First-principles data

r2SCAN+U gives K₂TlNiF₆ (R3̄, No. 148) a field gradient Vzz (Ni) of 0.36 ×10²¹ V/m², a field gradient's asymmetry (Ni) of 0.01, a quadrupole coupling size (Ni) of 1.41 MHz and a highest NQR line (Ni) of 0.705 MHz. r2SCAN+rVV10 gives Rb3Na3CdBr8 (R-3m) a theoretical band gap of 3.87 eV. HSE06 predicts that a complex of a nitrogen atom occupying a carbon lattice site and an aluminum atom occupying a silicon lattice site (N_C–Al_Si) in β-silicon carbide has a binding energy (positive if they attract) (Fermi level at mid-gap) of 1.05 eV and a binding energy (positive if they attract) (Fermi level at the conduction band's bottom) of 1.05 eV. LDA predicts that Cd3SnTe4 (I-42m) has a volume of 35.1 Å³ per atom. r2SCAN shifted to the HSE06 gap gives RbLuO₂ (P6₃/mmc, No. 194) a refractive index at 589 nm (across c) of 1.91 and a refractive index at 589 nm (along c) of 1.85. r²SCAN gives V3Mo3Ge2 (R32) a quadrupole coupling size (Mo) of 4.01 MHz, a highest NQR line (Mo) of 1.20 MHz, a field gradient Vzz (Ge) of 0.32 ×10²¹ V/m², a field gradient's asymmetry (Ge) of 0.00, a quadrupole coupling size (Ge) of 1.52 MHz and a highest NQR line (Ge) of 0.253 MHz. HSE06 predicts that CsInPo2 (I4/mcm) has a theoretical least direct gap of 1.78 eV, a theoretical band gap with spin-orbit coupling of 0.73 eV and a theoretical least direct gap with spin-orbit coupling of 1.00 eV. PBEsol predicts that Ir4Hg3Si (I4/mmm) has a density of states within about 0.2 eV of the Fermi level of 0.657 states/eV per atom, a shear modulus (Hill average) of 38.06 GPa, a Young's modulus (Hill average) of 107.7 GPa, an elastic constant C11 of 239.2 GPa, an elastic constant C12 of 193.6 GPa and an elastic constant C13 of 197.1 GPa. r2SCAN+rVV10 predicts that a film of LaCuOS(001) on Cu₃NbSe₄(100) has a shortest distance across of 2.23 Å. r²SCAN gives CuSb₂ (Pnnm, No. 58) an interband ε2 (0.5 eV) of 61, an interband ε2 (0.75 eV) of 42, an interband ε2 (1 eV) of 41, an interband ε2 (1.25 eV) of 50, an interband ε2 (1.5 eV) of 49 and an interband ε2 (2 eV) of 26. r2SCAN+U gives Mg2Mo3O8 (P63mc) a volume of 11.0 Å³ per atom. As measured, Mg2Mo3O8 (P63mc) has a volume of 10.93 Å³/atom (293 K, diffraction). r²SCAN predicts that CuPdSe (C2/m, No. 12) has an elastic constant (C44) of 19.0 GPa, an elastic constant (C55) of 30.3 GPa, an elastic constant (C66) of 40.6 GPa, an elastic constant (C15) of -8.8 GPa, an elastic constant (C25) of -1.6 GPa and an elastic constant (C35) of 0.0 GPa. r2SCAN+U gives Na₂Cr(CO₃)(PO₄) (P2₁/m, No. 11) an electrons per atom (filled shells, O 2p) of 5.0 and a band centre from the valence band top (filled shells, O 2p) of -3.32 eV. r²SCAN predicts that the Sr₂NbO₄ (001) surface (I4/mmm, No. 139) has a work function of 2.15 eV. HSE06+D3 gives Sr₂Ca₂IBr₇ (Cm, No. 8) a theoretical band gap of 5.33 eV. r²SCAN gives BaPt₂Ga₄ (Immm, No. 71) a superconducting gap of 0.029 meV, a London penetration depth of 45 nm, a coherence length of 4000 nm, a Sommerfeld coefficient with phonon enhancement of 7.7 mJ/(K² mol of formula units), a states of both spins at Fermi level of 0.33 per eV per atom and a plasma energy of 5.1 eV. HSE06 predicts that a complex of a tungsten atom occupying a molybdenum lattice site and a fluorine atom occupying a sulfur lattice site (W_Mo–F_S) in 2H-molybdenum disulfide (P6₃/mmc, No. 194) has a transition level above valence band (+1/0) of 0.52 eV, a transition level below conduction band (+1/0) of 0.91 eV, a transition level above valence band (0/-1) of 1.38 eV and a transition level below conduction band (0/-1) of 0.05 eV. PET-OMat-S (machine-learned potential) gives SrTiF₅ (C2/c, No. 15) a volume of 17.0 Å³ per atom. optB86b-vdW gives Cu₂In₂SO₃ (Cm, No. 8) a theoretical band gap of 0.27 eV. PBEsol predicts that Ca₂Al₂In (Immm, No. 71) has a volume of 25.3 Å³ per atom. phonons at Γ and the response to a field (r2SCAN+rVV10) gives Mg₆As₃P (P3̄m1, No. 164) (temperature: 900, bands: hse06, carriers: electrons, doping: 19) a static permittivity, as AMSET was given it of 21.7 and a polar phonon's effective energy of 32 meV. HSE06 predicts that Sc₄YN₅ (I4/m, No. 87) has a theoretical smallest direct gap of 1.695 eV. r²SCAN gives V₄InAl (P4/mmm, No. 123) a field gradient Vzz (In) of -9.62 ×10²¹ V/m², a field gradient's asymmetry (In) of 0.00, a quadrupole coupling size (In) of 180 MHz, a highest NQR line (In) of 29.9 MHz, a field gradient Vzz (Al) of -2.33 ×10²¹ V/m² and a field gradient's asymmetry (Al) of 0.00. r2SCAN+rVV10 gives KBiCuCl₆ (C2, No. 5) an electron density of states mass of 3.6 m_e, an effective density of conduction states at 300 K of 1.7e+20 per cm³, a distance to the next conduction band of its spin of 2.99 eV, a distance to the conduction bottom of the other spin of 3.00 eV, a hole mass of 7.5 m_e and a hole density of states mass of 5.3 m_e. r²SCAN predicts that the (11-21) surface of ScIr3B2 (P6/mmm) has a surface energy of 1.97 J/m². r2SCAN+rVV10 gives hexagonal Ga2S3 (P61) a formation energy of -0.88 eV per atom. Measurements on Ga2S3 (Cc) find a formation enthalpy of -516.3 kJ/mol (298 K). r²SCAN predicts that Sc8PdZn2 (C2/m) has an elastic constant (C46) of 0.6 GPa. r2SCAN+U and HSE06 gives InGeMoO6 (P42nm) an electronic permittivity of 5.12, an ionic permittivity of 26.0, a refractive index of 2.26, a birefringence of 0.113, a reflectance below the gap of 0.150 and an electronic polarisability of 13.7 Å³ per formula unit. r²SCAN predicts that ZrPtAl2 (Pnma) has a colour CIELAB (L*) of 79, a colour CIELAB (a*) of 0.00, a colour CIELAB (b*) of 2 and a colour CIELAB (C*) of 2. r2SCAN+rVV10 gives amorphous Si22Se78 (remark: a learned potential made the glass) a density of 3.59 g/cm³. r²SCAN gives Hf₂Ir₃Al₉ (Cmcm, No. 63) (remark: metallic, and in good metals electrons carry most of the heat) a bulk over shear modulus of 1.52, a longitudinal sound speed of 5.85 km/s, a transverse sound speed of 3.46 km/s, a mean sound speed of 3.83 km/s, a Debye temperature of 457 K and a minimum lattice thermal conductivity of 1.1 W/(m K). r²SCAN predicts that DyNiGe₂ (Immm, No. 71) has a formation energy of -0.74 eV per atom.